PaVI$_6$ (space group P-31m) was studied in r2SCAN+U+rVV10, where its electron density-of-states effective mass equals 12 m_e, its effective density of states in the conduction band at room temperature equals 1.1e+21 per cm³, its ΔE to next CB (same spin) equals 0.00 eV, its absolute energy difference between the majority- and minority-spin conduction band edges equals 0.25 eV, its hole effective mass equals 20 m_e and its m$_{dh}$* equals 10 m_e.
Within r2SCAN, Cu2MgSiSe2S2 (space group C2) is found to have a C$_{11}$ of 109 GPa, a C$_{12}$ of 61.4 GPa, a C$_{13}$ of 46.1 GPa, a C$_{22}$ of 101 GPa, a C$_{23}$ of 63.4 GPa and a C$_{33}$ of 112 GPa.
Within r2SCAN, Cd$_2$SnSiP$_4$ (space group I-4) is found to have a bandgap pressure coefficient α$_P$ of 87.0 meV/GPa, a calculated volumetric deformation potential of the energy gap of -6.35 eV, a calculated dE_g^dir/d ln V of -6.35 eV and a bulk modulus B of 73.0 GPa.
Within r2SCAN+U+rVV10, TlCaFeBr$_5$ (space group C2/c) is found to have a mean atomic volume of 33 Å^3/atom.
Within r2SCAN, In$_2$Se (indium(I) selenide) (space group P-3m1) ((11-20) biaxial strain, ε = -0.5%) is found to have a min. optical phonon freq. at Γ (imag. as negative) of 79.51 cm-1.
Within r2SCAN+U+rVV10, a (011)-oriented MnSeO$_4$·5H$_2$O surface (space group P-1) (terminated by O (out of OH), with a half-occupied layer of H, H (out of OH) and H beneath) is found to have a sphere-integrated magnetisation of the outermost manganese atoms of 4.25 Bohr magnetons.
Zn3BeSe4 (space group I-42m) was studied in r2SCAN, where its Zn c-axis RMS displacement at 298 K equals 0.105 Å, its root-mean-square displacement of zinc perpendicular to the c axis at 298 K equals 0.105 Å, its Be c-axis RMS displacement at 298 K equals 0.101 Å, its root-mean-square displacement of beryllium perpendicular to the c axis at 298 K equals 0.102 Å, its Se c-axis RMS displacement at 298 K equals 0.088 Å and its root-mean-square displacement of selenium perpendicular to the c axis at 298 K equals 0.088 Å.
a (110)-oriented Mg$_3$Sc$_4$Hf surface (space group P4/mmm) (6.8 Å thick film) was studied in HSE06, where its calculated E$_g$ equals 0.0 eV.
Within r2SCAN+rVV10, BaSnSb (space group P-6m2) is found to have a formation energy per atom of -0.7 eV per atom.
A neutral missing Sc atom in X2-scandium oxyorthosilicate (scandium-rich environment) was studied in r2SCAN, where its formation energy equals 13.5 eV.
KCuPaS$_4$ (space group P2$_1$/m) was studied in HSE06, where its calculated E$_g$ equals 0.0 eV.
Nb$_3$TeBr$_4$Cl$_3$ (space group P3m1) was studied in r2SCAN+rVV10, where its single-layer strain on separation from the parent crystal equals 0.2 %, its bulk interlayer spacing equals 6.60 Å and its minimum interlayer atom–atom distance equals 3.57 Å.
BaMgZn$_2$ (space group Amm2) was studied in optPBE-vdW, where its mean atomic volume equals 28 Å^3/atom.
Within r2SCAN+D3(BJ), C$_{10}$H$_{12}$N$_2$O$_8$S$_2$ (space group P-1) (under an applied pressure of 1.5 GPa) is found to have a mean atomic volume of 9 Å^3/atom. Measurements on C10H12N2O8S2 (P-1) at ambient pressure find a volume of 10.53 Å³/atom (diffraction).
Within r2SCAN, MgMn$_2$RuC (space group P4/mmm) is found to have a magnetization M of 0.0 μB/atom.
Within PET-OMat-S (machine-learned potential), Lu2C (space group P-3m1) is found to have a K$_0$ of 60 GPa.